YB4(001)/Y2Ti2O7(100) was studied in r2SCAN+rVV10 with HSE06 band edges (remark: this method failed a lab check: a barrier's change between two metals on one substrate), where its n-type SBH equals 0.59 eV and its p-type SBH equals 3.92 eV. Within hybrid DFT (HSE06), the RuSbAs (011) surface (space group No. 31) (As-terminated, with As and Ru beneath, from the bulk band edges) is found to have an E_vac − E_CBM of 4.6 eV. ordered AgGa0.25Al0.75 (space group No. 12) was studied in DFT (r2SCAN), where its volume-normalised absorption cross-section of a small spherical particle in water over 400–700 nm equals 10 μm²/μm³ and its volume-normalised absorption cross-section of a small spherical particle in water over 700–1350 nm equals 2.8 μm²/μm³. Mg3Pd4Au (space group Cmmm) was studied in DFT (r2SCAN), where its bulk elastic modulus equals 123 GPa. Within DFT (r2SCAN), SrLaSi2 (space group No. 63) is found to have a shortest Si–Si distance of 2.45 Å, a minimum lanthanum–silicon bond distance d_min of 3.17 Å and a minimum strontium–silicon bond distance d_min of 3.30 Å. Within hybrid DFT (HSE06), Bi2Ga4O9 (space group No. 18) is found to have a calculated electronic band gap of 4.2 eV. When Bi2Ga4O9 (Pbam) is measured, the band gap is 2.75 eV (powder). Sr3Rh2O6 (space group No. 167) was studied in DFT (r2SCAN), where its highest lattice vibrational frequency equals 606 cm⁻¹, its phonon band center equals 295 cm⁻¹, its Debye temp. (from avg. phonon frequency) equals 567 K, its width of the widest forbidden frequency range between phonon bands equals 8 cm⁻¹, its zero-point vibrational energy (ZPVE) equals 54.9 meV per atom and its c_v at 298 K equals 0.401 J/(g K). Rb12NpO7 (space group R-3) was studied in r2SCAN+rVV10, where its minimum neptunium–oxygen bond distance d_min equals 2.09 Å and its minimum rubidium–oxygen bond distance d_min equals 2.70 Å. Within DFT (r2SCAN), Y3MgIn2 (space group Cmmm) is found to have a temperature coefficient of resistance (TCR) at 300 K of 0.35 % per K, an electrical resistivity at 77 K of 6.2 μΩ-cm, a 300 K resistivity of a 8 nm line along the most conductive of the three axes of 47 μΩ-cm, a current-weighted average electron MFP ⟨ℓ⟩ at 300 K of 7.6 nm, a Drude scattering time τ at 300 K of 16 fs and a κ_el at 300 K from the Wiedemann–Franz relation of 22 W m⁻¹ K⁻¹. La2ZnMoO6 (space group No. 2) was studied in r2SCAN+U, where its separation of the two highest valence bands in the VBM spin channel equals 0.01 eV. LaMg4Tl2 (space group No. 136) was studied in Meep, on r2SCAN, where its extinction ratio of the wire grid at 193 nm equals 2.4 dB and its 193 nm transmittance as a wire-grid polarizer equals 26 %. SrPdAl (space group Pnma) was studied in DFT (r2SCAN), where its partial DOS of Sr 4d states at E_F per eV and Sr atom equals 0.38, its partial DOS of Pd 4d states at E_F per eV and Pd atom equals 0.18 and its partial DOS of Al 3p states at E_F per eV and Al atom equals 0.63. GeV2O4F2 (space group No. 62) was studied in r2SCAN+U shifted to the HSE06 gap, where its direct optical absorption onset E_onset at 1 μm⁻¹ equals 3.23 eV, its calculated E_onset − E_g equals 0.09 eV, its direct optical absorption onset E_onset at 10 μm⁻¹ equals 3.50 eV, its α at 589 nm (direct transitions only) equals 0.00 per μm and its ideal solar cell efficiency η (thickness L = 0.5 μm, direct absorption) equals 2.6 %. Within optB88-vdW, C10H10Cl4N2Pt (space group No. 12) (at a pressure of 1.5 GPa) is found to have a calculated electronic band gap of 0.8 eV. Within r2SCAN+rVV10, LiAg2Bi3Se6 (space group C2/m) is found to have a calculated minimum direct energy gap of 1.18 eV and a calculated electronic band gap E_g with SOC included of 0.27 eV. Within DFT (r2SCAN), TiV6Mn2 (space group No. 12) is found to have a single-crystal elastic constant C44 of 44.8 GPa, a single-crystal elastic constant C55 of 67.1 GPa, a single-crystal elastic constant C66 of 41.8 GPa, a single-crystal elastic constant C15 of 19.4 GPa, a single-crystal elastic constant C25 of 12.0 GPa and a single-crystal elastic constant C35 of -28.2 GPa.